Experimental results

C2NiTm (Amm2, of the Tm moments, in a field of 1 T, by magnetic susceptibility, on a polycrystal, for Tm) | lab-measured | Néel temperature 5 K
LiNiPO4 (Pnma, where long-range incommensurate order sets in, by neutron scattering, on a single crystal) | lab-measured | Néel temperature 22 K
CeCo2P2 (I4/mmm, of the Co moments, by susceptibility and neutron diffraction, on a powder, for Co) | lab-measured | Néel temperature 440 K